Calculated properties

1. tetragonal Ir₆NbZr (P4/mmm, #123): r²SCAN Zr 4d orbital occupancy per atom 3.1, DOS-weighted average of E − EF over occupied Zr 4d states -3.37 eV, Nb 4d orbital occupancy per atom 4.1, DOS-weighted average of E − EF over occupied Nb 4d states -3.56 eV, Ir 5d orbital occupancy per atom 7.9, DOS-weighted average of E − EF over occupied Ir 5d states -3.28 eV
2. Hf2Zr3NbN6 (C2/m): r²SCAN Fermi-level DOS including spin-orbit effects 0.31 per eV per atom, cohesive energy with SOC 7.12 eV atom⁻¹
3. tetragonal In₂CuAsS₂ (I4̄m2, #119): HSE06 + spin-orbit coupling electron effective mass 0.10 m_e
4. orthorhombic HfMnCuSe₄ (Imma, #74): r²SCAN one-dimensional r.m.s. amplitude of vibration of copper atoms at 298 K 0.117 angstrom, one-dimensional r.m.s. amplitude of vibration of manganese atoms at 298 K 0.104 angstrom, one-dimensional r.m.s. amplitude of vibration of hafnium atoms at 298 K 0.109 angstrom, one-dimensional r.m.s. amplitude of vibration of selenium atoms at 298 K 0.101 angstrom
5. tetragonal GaBa₂ (I4/mmm, #139): PET-MAD-S 1.6 (machine-learned potential) lowest zone-center optical phonon frequency (negative if imaginary) 55.69 1/cm
6. monoclinic PuZnCa₂O₆ (P2₁/c, #14): r2SCAN+U abs(CQ) for Zn 11.6 MHz, highest nuclear quadrupole resonance frequency of zinc 3.47 MHz
7. Rb₂S₃ (110)/Si (111) heterostructure: r2SCAN+rVV10 with HSE06 band edges valence band offset (Rb₂S₃ relative to Si) -0.780 eV, conduction band offset (Rb₂S₃ relative to Si) 0.499 eV
8. tetragonal FeLiKBr₄ (I4̄, #82): r2SCAN+U+rVV10 abs(CQ) for Li 0.048 MHz, highest nuclear quadrupole resonance frequency of lithium 0.024 MHz, Vzz at the Fe nucleus 27.3 ×10²¹ V/m², electric field gradient asymmetry η at the iron nucleus 0.00, Vzz at the Br nucleus 15.0 ×10²¹ V/m², electric field gradient asymmetry η at the bromine nucleus 0.09
9. monoclinic In₅As₃S₃ (Cm, #8), (010) surface plane: r²SCAN surface energy σ 0.52 J m-2
10. orthorhombic KC (Immm, #71): PBEsol (remark: without LO-TO splitting) highest Γ-point phonon frequency 1842 1/cm; vs lab value: KC (I41/acd): highest zone-centre phonon 1821 cm⁻¹ (powder, Raman)
11. trigonal ordered Si₀.₅Ge₀.₅ (P3m1, #156): HLE16 calculated Eg (direct) 1.145 eV
12. tetragonal SnGa₂MgAs₄ (I4̄2m, #121): r2SCAN+rVV10 bandgap pressure coefficient αP 87.1 meV/GPa, calculated ∂Eg/∂(ln V) -5.56 eV, calculated change in the smallest direct energy gap per unit volumetric strain -5.56 eV, K 63.8 GPa